First-principles data

We ran rVV10 on Be2SeS (Imma) and found that its formation enthalpy is -0.81 eV atom⁻¹. When Ba3Cu26O16 (R32) is calculated with r²SCAN+U, the calculated density is 5.71 g/cm3 and the decomposition energy (negative if stable) is 45 meV atom⁻¹. When epsilon-silver vanadium oxide(100) surface is calculated with r²SCAN, the surface formation energy is 0.30 J m-2. We ran r²SCAN on the Sc-Fe-Ir compound Sc4FeIr (#15) and found that its calculated Eg (with SOC) is 0.00 eV. When Os(0001) deposited on tugarinovite-structured WO2(100) is calculated with r²SCAN+rVV10, the work of separation W_sep is 2.35 J m-2, the W_adh (upper limit 2 × metal surface energy) is 2.35 J m-2, the contact angle is 111 ° and the interface spacing is 1.99 Å. We ran r²SCAN+rVV10 on Ag2AsPS4 (#1) (at 300 K) and found that its frequency at 50% cumulative lattice thermal conductivity is 25 cm⁻¹ and its frequency at 90% cumulative lattice thermal conductivity is 84 cm⁻¹. When the Ru-Ni compound RuNi5 (#38) (+1.2% biaxial strain in the (010) plane) is calculated with r²SCAN, the D(E) averaged from about 0.2 eV below to about 0.2 eV above EF is 1.213 states/eV per atom, the spin polarization around the Fermi energy is -57.50 % and the largest atomic spin magnetic moment is 1.042 μB. We ran PET-OMAD-S (machine-learned potential) on NbO (Pm-3m) and found that its mean atomic volume is 12.3 A^3/atom. When NbO (Pm-3m) is measured, the volume is 12.44 Å³/atom (diffraction). We ran r²SCAN on MgInAlO4 (P4122) and found that its Mg-projected mean phonon frequency is 347 cm⁻¹, its In-projected mean phonon frequency is 178 cm⁻¹, its Al-projected mean phonon frequency is 411 cm⁻¹ and its O-projected mean phonon frequency is 481 cm⁻¹. When RbFeGaF6 (P312) is calculated with r²SCAN, the largest atomic spin magnetic moment is 3.605 μB. We ran r²SCAN on elpasolite Cs2KCuF6 and found that its maximum phonon wavenumber is 506 cm⁻¹, its maximum ωLO(Γ) is 502 cm⁻¹, its average phonon frequency is 209 cm⁻¹, its Debye temperature ΘD based on the mean phonon frequency ⟨ω⟩ is 402 K, its largest phonon band gap is 83 cm⁻¹ and its zero-point energy correction is 38.9 meV atom⁻¹. We ran r²SCAN on CuZn2SeO6 (#15) and found that its dNN(Se–O) is 1.79 Å, its dNN(Zn–O) is 1.93 Å and its dNN(Cu–O) is 1.96 Å.